Computed values

compound, space group, system, theory, remark, result, measured
Rb3Bi2InS6, C2/m, -, r2SCAN shifted to the HSE06 gap+SOC, -, calculated onset above band gap 0.41 eV; onset of direct absorption at 10 per μm 2.50 eV; direct absorption at 589 nm 0.045 per μm; efficiency of an ideal solar cell 0.5 μm thick by direct absorption 13.7 %, -
La2CoGaO6, R-3, -, r2SCAN+U, -, quadrupole coupling size (Co) 3.67 MHz; highest NQR line (Co) 0.785 MHz; field gradient Vzz (Ga) 0.51 ×10²¹ V/m²; field gradient's asymmetry (Ga) 0.02; quadrupole coupling size (Ga) 2.12 MHz; highest NQR line (Ga) 1.06 MHz, -
HfMnAl5, P4/mmm, -, r2SCAN, -, states at the Fermi level 0.27 per eV per atom, -
(10-10) Y2NiAs2 surface, P6_3/mmc, "outermost layer As (out of Y2As), subsurface 2 Y (out of Y2As) and Ni2As2", r2SCAN, -, work function 3.84 eV, -
Bi2InS4F, C2/m, p-type conduction, r2SCAN+SOC, -, highest power factor over relaxation time (300 K) 23 ×10¹⁰ W/(m K² s); highest power factor over relaxation time (600 K) 48 ×10¹⁰ W/(m K² s); highest power factor over relaxation time (900 K) 69 ×10¹⁰ W/(m K² s), -
TiMnIrGa, I-4m2, Mössbauer signal from 193Ir nuclei, r2SCAN, -, isomer shift against Ir metal (Ir) 0.63 mm/s, -
Ba6Mg5In, Immm, -, r2SCAN, -, absorption of a small sphere in water (400 to 700 nm) 30 μm²/μm³; absorption of a small sphere in water (700 to 1350 nm) 9.8 μm²/μm³, -
Fe6Co, C2/m, -, r2SCAN, -, mean Bader charge (Fe) 0.04 e; mean Bader charge (Co) -0.26 e, -
Ta4CN, C2/m, -, "Eliashberg theory (on r2SCAN's linear response, with PBEsol's spin-orbit correction)", -, "Sommerfeld coefficient γ in r2SCAN, with any correction for spin-orbit coupling 8.07 mJ/(mol K²); superconducting temperature by anisotropic Eliashberg theory in r2SCAN, with any correction for spin-orbit coupling 1.6 K; electron-phonon coupling λ 0.49; superconducting temperature by isotropic Eliashberg theory 1.3 K; London penetration depth without defects in r2SCAN, with any correction for spin-orbit coupling 45 nm; coherence length without defects in r2SCAN, with any correction for spin-orbit coupling 430 nm", -
YbCuAl, P-62m, -, r2SCAN, -, plasma frequency 3.54 eV; rms Fermi velocity 2.99 ×10⁵ m/s; resistivity times mean free path 13.0 ×10⁻¹⁶ Ω m²; lowest plasma frequency 3.16 eV; highest plasma frequency 4.19 eV; resistivity times mean free path along best axis 9.79 ×10⁻¹⁶ Ω m², -
K2Sr2TeO6, C2/m, -, r2SCAN shifted to the HSE06 gap, -, refractive index at long wavelengths 1.68; electronic permittivity 2.83; refractive index at 589 nm 1.71; birefringence at long wavelengths 0.047; birefringence at 589 nm 0.050; Abbe number 40, -
Cr2O2(PO4)(P2O7), P21/c, -, HSE06, -, calculated gap of one spin 4.07 eV, -
TlCo2Br6, C2/c, -, r2SCAN+U+rVV10, -, "sizes of spin moments (with spin-orbit coupling, Tl) 0.18 μB; sizes of spin moments (with spin-orbit coupling, Co) 2.58 μB", -
GaAl3N3As, Pm, "+1.6% uniaxial strain along [100], other dimensions held", PET-OMat-S (machine-learned potential), -, lowest optical phonon at the zone centre (negative if imaginary) 108.2 cm⁻¹, -
Ag6Au3In2, C2/m, -, r2SCAN, -, reflectance (450 nm) 66 %; reflectance (550 nm) 75 %; reflectance (633 nm) 84 %; reflectance (650 nm) 85 %, -
CsScCdBr6, P312, -, GAM, doubtful, hole mass (harmonic mean over directions) 3.077 m_e, -
Cu2GeS2Te, Imm2, -, SevenNet-l3i5 (machine-learned potential), -, lowest optical phonon at the zone centre (negative if imaginary) 64.10 cm⁻¹, -
MgIr7, Fm-3m, -, r2SCAN, -, elastic constant (C11) 501 GPa; elastic constant (C12) 234 GPa; elastic constant (C44) 232 GPa, -
Mg5Pd6Cu, Immm, -, r2SCAN, -, states at the Fermi level 0.33 per eV per atom, -
CoO2, C2/m, -, r2SCAN+U+rVV10, -, gap slope with pressure -28.8 meV/GPa; calculated gap slope with log volume 1.32 eV; calculated least direct gap slope with log volume 0.88 eV; log moment slope with log volume 0.25; hydrostatic bulk modulus 45.9 GPa, -
mcconnellite (CuCrO2), -, -, PBEsol, -, spin moment of Cr 2.23 μB, "ordered moment 2.8 μB (single crystal, for Cr, 5 K, neutron diffraction)"
CaMg5As4, P-3m1, "+2% biaxial strain in the (0001) plane, other dimensions held", mBJ, -, electron effective mass 0.44 m_e, -
SrCO3, P2_1/m, -, HSE06, -, calculated band gap 6.52 eV, -
Nb2NiPt, P2/m, -0.75% biaxial strain in the (001) plane, r2SCAN, -, lattice constant a 4.889 Å; lattice constant b 2.739 Å; lattice constant c 9.018 Å; density 12.09 g/cm³; mean distance to the nearest neighbour 2.664 Å; shortest distance from Nb to its first shell of neighbours 2.626 Å, -
ScZr3Al2, Pnma, -, r2SCAN, -, colour CIELAB (L*) 80; colour CIELAB (a*) -1; colour CIELAB (b*) 3; colour CIELAB (C*) 3, -
Ni2NbAl, P63/mmc, -, r2SCAN, -, interband ε2 (3 eV) 23; interband ε2 (5 eV) 9.3, -
Fr2Ag2ZrSe4, C222, -, r2SCAN+rVV10, -, formation energy -1.14 eV/atom, -
Y2RhGa6, P-3, "neutral Rh_{Ga} center, 27-atom cell", HSE06, -, density of states within about 0.4 eV of the Fermi level 0.408 states/eV per atom, -
MgZnO2, P4/nmm, -1.5% uniaxial strain along [100], PBEsol, -, lowest optical phonon at the zone centre (negative if imaginary) 119.4 cm⁻¹; mean lattice thermal conductivity at 300 K 14.58 W/(m K); lattice thermal conductivity across the c axis at 300 K 16.28 W/(m K); lattice thermal conductivity along the c axis at 300 K 11.18 W/(m K); mean lattice thermal conductivity at 300 K with a single isotope of each element 14.87 W/(m K), -
RbKAl2Ta2O6F6, Cm, -, HSE06, -, calculated least direct gap 6.04 eV, -
CaV(CO3)2, R-3, at 600 K, r2SCAN+U, -, lattice thermal conductivity within one 100 nm grain (a) 3.3 W/(m K); lattice thermal conductivity within one 100 nm grain (b) 3.3 W/(m K); lattice thermal conductivity within one 100 nm grain (c) 2.6 W/(m K), -
SrSn4Se6, P1, -, r2SCAN+rVV10, -, distance to the next valence band 0.25 eV, -